First-principles data

Hf₃TiC₂As₂ (space group P3m1); r²SCAN; states at the Fermi level: 0.53 per eV per atom
NiMn₄O₈ (space group C2/m); r2SCAN+U; formation energy: -1.78 eV/atom
Zr2Cu (space group C2/m); r²SCAN; elastic constant (C44): 46.7 GPa; elastic constant (C55): 54.8 GPa; elastic constant (C66): 13.4 GPa; elastic constant (C15): -5.0 GPa; elastic constant (C25): -4.7 GPa; elastic constant (C35): 17.6 GPa
half-Heusler yttrium platinum antimonide, C substitutional on Sb, in the growth that favours it most; r2SCAN with HSE06 band edges; formation energy with Fermi level in mid gap: 4.55 eV
TaRu₂Pd (space group P4/mmm); r²SCAN; field gradient Vzz (Ta): -3.21 ×10²¹ V/m²; field gradient's asymmetry (Ta): 0.00; quadrupole coupling size (Ta): 246 MHz; highest NQR line (Ta): 52.7 MHz; field gradient Vzz (Ru): -1.08 ×10²¹ V/m²; field gradient's asymmetry (Ru): 0.73
In₂Ga₂Te₃S (space group Fmm2); MACE-MPA-0 (machine-learned potential); volume: 30.2 Å³/atom
CuZnS₂ (space group P3m1); PBEsol; formation energy: -0.47 eV/atom
Ga₇AlN₄P₄ (space group P3m1), +3.38% shear strain between [0001] and [11-20]; OFR2; calculated band gap: 0.00 eV
potassium yttrium pyrophosphate (space group P2₁/c); r²SCAN; mean Bader basin volume (K): 21.6 Å³; mean Bader basin volume (Y): 12.6 Å³; mean Bader basin volume (P): 2.8 Å³; mean Bader basin volume (O): 17.7 Å³
TcCuAl₂ (space group P4/mmm), (2 1 1) surface plane; r²SCAN; surface energy: 2.13 J/m2
tetragonal lanthanum dicarbide (space group I4/mmm); r²SCAN; volume: 17.1 Å³/atom; vs measured: volume 16.95 Å³/atom (diffraction)
ZnBe2Te3 (space group Cc); HSE06; calculated band gap: 2.77 eV
cadmium germanium nitride (space group I-42d), interstitial H atom; DD-RSH-CAM; transition level above valence band (+1/0): 2.23 eV; transition level below conduction band (+1/0): 0.02 eV
Ti₆VZn₅ (space group Cmmm); r²SCAN; electrons per atom (filled shells, Ti 3d): 3.1; band centre from the Fermi level (filled shells, Ti 3d): -1.41 eV; electrons per atom (filled shells, V 3d): 4.0; band centre from the Fermi level (filled shells, V 3d): -1.55 eV; electrons per atom (filled shells, Zn 3d): 9.9; band centre from the Fermi level (filled shells, Zn 3d): -7.23 eV
V4CrCN4 (space group I4mm); PBEsol; net magnetic moment: 0.16 μB/atom
Ag₂In₂TeS₃ (space group C2), 3d core orbital of tellurium, reference: NiTe2, in space group 164; r²SCAN; binding energy from the valence band top: 572.25 eV; binding energy shift: -0.37 eV; initial state part of the shift: -1.34 eV; screening part of the shift: 0.96 eV